r2SCAN+DMFT at 600 K with a fixed double counting, paramagnetic run on Ti8C3N2 [#12] finished: paramagnet's gap by DMFT = 0.0 eV, mass enhancement by DMFT = 1.15
hybrid DFT (HSE06) run on La2Fe2Al2C [C2/m], +1.6% biaxial strain in the (001) plane, other dimensions held finished: density of states within about 0.2 eV of the Fermi level = 0.347 states/eV per atom, energy relative to the unstrained cell = 5.520 meV/atom, mean in-plane stress, positive in tension = 2.708 GPa
HSE06@PBE run on CsHgAs3O6 [#146] finished: theoretical smallest direct gap = 3.059 eV
hybrid DFT (HSE06) run on Mn2RhS4 [Imma] finished: theoretical least direct gap = 0.57 eV
rVV10 run on PtTeSe [#164] finished: volume = 24.1 Å³ per atom
DFT (r2SCAN) run on YFe2Co2B [#35] finished: states at the Fermi level per eV per atom of its element (Y 4d) = 0.19, states at the Fermi level per eV per atom of its element (Fe 3d) = 0.29, states at the Fermi level per eV per atom of its element (Co 3d) = 0.63, states at the Fermi level per eV per atom of its element (B 2p) = 0.11
DFT (r2SCAN) run on Nb5Ru4B [Cmcm] finished: magnetic moment = 0.00 μB per atom
DFT (r2SCAN) run on Ir2SnP [#14] finished: permittivity at 633 nm (ε1) = 13, permittivity at 633 nm (ε2) = 23
r2SCAN with HSE06 band edges run on GeAt4O12 [#2], hydrogen at an interstitial site (H(i)) finished: emission width at 300 K (hole capture at charge 0) = 0.65 eV
r2SCAN+rVV10 run on LaSc3Te6 [#11] finished: band centre from the valence band top (filled shells, Te 5s) = -11.11 eV, electrons per atom (filled shells, Te 5p) = 4.6, band centre from the valence band top (filled shells, Te 5p) = -2.71 eV
DFT (r2SCAN) run on pyrochlore Ca2Ir2O7(110) surface, slab: large finished: adsorption energy of H by r2SCAN = -2.986 eV
v2-sregTM run on RbLi2CrO4 [I-42m], spins alternating (001) planes finished: largest spin moment on one atom = 0.886 μB
DD-RSH-CAM run on BeGeN2 [Pna21], Ge on N's site, site 4a at 0.09 0.63 0.39 (remark: further charges may be stable) finished: transition level above valence band (0/-1) = 3.42 eV, transition level below conduction band (0/-1) = 2.25 eV
DFT (r2SCAN) run on Mg2IrSi [#194] finished: reflectance (450 nm) = 51 %, reflectance (550 nm) = 49 %, reflectance (633 nm) = 48 %, reflectance (650 nm) = 47 %
DFT (r2SCAN) run on LaRh2Ge [#63] finished: plasma frequency = 3.02 eV, rms Fermi velocity = 4.06 ×10⁵ m/s, resistivity times mean free path = 23.1 ×10⁻¹⁶ Ω m², lowest plasma frequency = 2.43 eV, highest plasma frequency = 3.30 eV, resistivity times mean free path along best axis = 19.7 ×10⁻¹⁶ Ω m²
DFT (r2SCAN) run on NdCuGe2 [#63] finished: plasma frequency = 3.50 eV, rms Fermi velocity = 6.61 ×10⁵ m/s, resistivity times mean free path = 29.1 ×10⁻¹⁶ Ω m², lowest plasma frequency = 2.71 eV, highest plasma frequency = 3.99 eV, resistivity times mean free path along best axis = 23.1 ×10⁻¹⁶ Ω m²
HSE06+D3 run on ZrS3 [#63], at 4.5 GPa (remark: doubtful) finished: hole mass (harmonic mean over directions) = 1.546 m_e; vs measured: ZrS3 (P21/m) at ambient pressure: hole mass = 0.87 m_e (along b, nano-ARPES)
DFT (r2SCAN) run on FePd8Al2 [#12] finished: elastic constant (C11) = 256 GPa, elastic constant (C12) = 139 GPa, elastic constant (C13) = 114 GPa, elastic constant (C22) = 226 GPa, elastic constant (C23) = 148 GPa, elastic constant (C33) = 266 GPa
HSE06 + spin-orbit coupling run on KAsOF4 [#14], electron carriers finished: highest power factor over relaxation time (300 K) = 3.7 ×10¹⁰ W/(m K² s), highest power factor over relaxation time (600 K) = 9.5 ×10¹⁰ W/(m K² s), highest power factor over relaxation time (900 K) = 15 ×10¹⁰ W/(m K² s)
DFT (r2SCAN) run on PdCu5Au2 [I4/mmm] finished: absorption of a small sphere in water (400 to 700 nm) = 23 μm²/μm³, absorption of a small sphere in water (700 to 1350 nm) = 3.6 μm²/μm³
r2SCAN+rVV10 run on Rb3Tm2Cu4Br13 [Pn-3] finished: formation energy = -1.46 eV per atom
DFT (r2SCAN) run on Y6MgIn [P4/mmm] finished: shear modulus = 24.9 GPa, Young's modulus = 62.7 GPa, Poisson ratio = 0.26, density = 4.67 g/cm³, hydrostatic bulk modulus = 43.2 GPa, universal anisotropy index = 0.36
PBEsol+DMFT run on InTaNi2 [#123] finished: largest lasting moment of a d shell in the paramagnet = 0.068 μB, largest instantaneous moment of a d shell = 1.026 μB, mass enhancement of the quasiparticles = 1.170
hybrid DFT (HSE06) run on pyrochlore Nd2Pt2O7, electron carriers finished: Seebeck coefficient at 300 K (doping 1e+18 per cm³) = -542 μV/K, Seebeck coefficient at 300 K (doping 1e+19 per cm³) = -346 μV/K, Seebeck coefficient at 300 K (doping 1e+20 per cm³) = -161 μV/K, Seebeck coefficient at 300 K (doping 1e+21 per cm³) = -43 μV/K